When WRh2Al (space group P4/mmm) is calculated with PBEsol, the volume is 13.8 Å³ per atom.

When Mo3InTe3 (space group P6_3/m) is calculated with r2SCAN+rVV10, the states at the Fermi level per eV per atom of its element (In 5s) is 0.001, the states at the Fermi level per eV per atom of its element (In 5p) is 0.034, the states at the Fermi level per eV per atom of its element (Mo 4d) is 0.11, the states at the Fermi level per eV per atom of its element (Te 5s) is 0.002 and the states at the Fermi level per eV per atom of its element (Te 5p) is 0.017.

We ran r2SCAN with HSE06 band edges on O vacancy in SrGa2As2O7 (space group R32) (site 3b at 0 0 0.5, in the growth that favours it most) (remark: further charges may be stable; The perfect crystal gains by a distortion that a defect or a carrier set off in another calculation, so it is probably unstable at 0 K, and these numbers are for the undistorted form) and found that its formation energy with Fermi level at valence band top (charge +1) is 0.36 eV and its formation energy with Fermi level at valence band top (charge 0) is 1.11 eV.

When KCs3Te2O8 (space group P-3m1) is calculated with r2SCAN + SOC, the valence spin splitting is 0.00 meV, the valence spin splitting coefficient α is 0.00 eV Å, the conduction spin splitting is 0.00 meV and the conduction spin splitting coefficient α is 0.00 eV Å.

When MnCr2Si6 (space group C222) is calculated with r²SCAN, the calculated band gap is 0.00 eV.

When VFeTe2 (space group P-3m1) is calculated with r²SCAN, the magnetic moment is 0.00 μB per atom.

When Sn4SbAs2 (space group P1) is calculated with PET-OMat-S (machine-learned potential), the volume is 31.5 Å³ per atom.

We ran r²SCAN on Gd24InGa7O48 (space group Cm) (remark: the magnetic order is undecided) and found that its largest atomic moment is 6.86 μB, its magnetisation is 0.00 T and its lead of parallel spins over the best other order is -3 meV per magnetic atom.

We ran r²SCAN on AlZnAgLa (space group F-43m) and found that its colour CIELAB (L*) is 82, its colour CIELAB (a*) is 3, its colour CIELAB (b*) is 9 and its colour CIELAB (C*) is 10.

We ran r²SCAN on the (010) facet of IrSbP (space group P2_1/c) (P termination above Sb, from the bulk band edges) and found that its surface electron affinity is 4.39 eV.

We ran r2SCAN shifted to the HSE06 gap on Ti2NiAg2S6 (space group P-31m) and found that its calculated onset above band gap is 0.36 eV, its onset of direct absorption at 10 per μm is 1.63 eV, its direct absorption at 589 nm is 30 per μm and its efficiency of an ideal solar cell 0.5 μm thick by direct absorption is 22.4 %.

When MnCuNa2O4 (space group P2/m) is calculated with r2SCAN+U shifted to the HSE06 gap, the refractive index at 589 nm (at 8° from a) is 2.19, the refractive index at 589 nm (nearly perpendicular to the ab plane) is 2.47 and the refractive index at 589 nm (along b) is 2.93.

When NpCrSe4 (space group P2/m) is calculated with r2SCAN+rVV10, the formation energy is -1.05 eV per atom.

We ran r2SCAN with independent particles and HSE06's gap on PbBi2Nb2O9 (space group Cmc21) (gap: HSE06, wavelength: 248, thickness: 500) and found that its spread of the onset of absorption between polarisations is 0.42 eV, its absorption coefficient at 248 nm is 18.98 per μm, its limiting solar efficiency of a film 500 nm thick is 0.0 %, its electronic permittivity by independent particles is 5.32 and its Abbe number is 23.4.

We ran MACE-MPA-0 (machine-learned potential) on ordered Sc0.8Al0.2N (space group I4/m) and found that its formation energy is -1.74 eV per atom.

We ran r²SCAN on Al11ZnTi4 (space group P4mm) and found that its resistivity times mean free path along worst axis is 48.3 ×10⁻¹⁶ Ω m².

We ran r²SCAN on the (-121) facet of BiAg2S3 (space group P-1) (3 S termination above Ag4Bi2) and found that its surface energy is 0.35 J/m².

We ran r²SCAN on La2B4O9 (space group P-1) and found that its elastic constant (C45) is -6.0 GPa, its elastic constant (C46) is -0.5 GPa and its elastic constant (C56) is -23.6 GPa.

We ran r2SCAN+rVV10 with HSE06 band edges on the S self-interstitial in ordered CdSe0.75S0.25 (space group Pmn2_1) and found that its zero phonon line (electron capture at charge +1) is 1.33 eV, its relaxation energy (electron capture at charge +1) is 0.33 eV, its mean phonon energy (electron capture at charge +1) is 20 meV, its lower bound on the Huang Rhys factor (electron capture at charge +1) is 16.6, its classical barrier to nonradiative capture (electron capture at charge +1) is 0.76 eV and its emission peak if radiative (electron capture at charge +1) is 1.00 eV.

We ran r2SCAN+rVV10 on Rb4CsP4 (space group C2/m) and found that its volume is 31.1 Å³ per atom.

We ran r²SCAN on Li6UO6 (space group R-3m) (at 600 K) and found that its frequency below which heat is carried (50%) is 66 cm-1 and its frequency below which heat is carried (90%) is 216 cm-1.

When PdNi2Ga (space group P4/mmm) is calculated with LDA, the density of states within about 0.4 eV of the Fermi level is 1.069 states/eV per atom, the spin polarisation near the Fermi level is -21.90 % and the largest spin moment on one atom is 0.280 μB.

We ran a Pourbaix diagram (r2SCAN, with tabulated energies of ions and oxides) on C15 Ni2Ca (pH: 14) and found that its driving force to decompose in water at pH 14 and 0 V is 1.38 eV per atom, its share of its atoms other than O and H that dissolve or leave as gas at pH 14 and 0 V is 33 % and its volume of the solids with oxygen that it turns into at pH 14 and 0 V, over its own is 0.0.

We ran r2SCAN+rVV10 on ZnTl2CsBr5 (space group I4/mcm) and found that its electron density of states mass is 0.95 m_e, its effective density of conduction states at 300 K is 2.3e+19 per cm³, its distance to the next conduction band is 0.04 eV, its hole mass is 1.6 m_e, its hole density of states mass is 5.6 m_e and its effective density of valence states at 300 K is 3.3e+20 per cm³.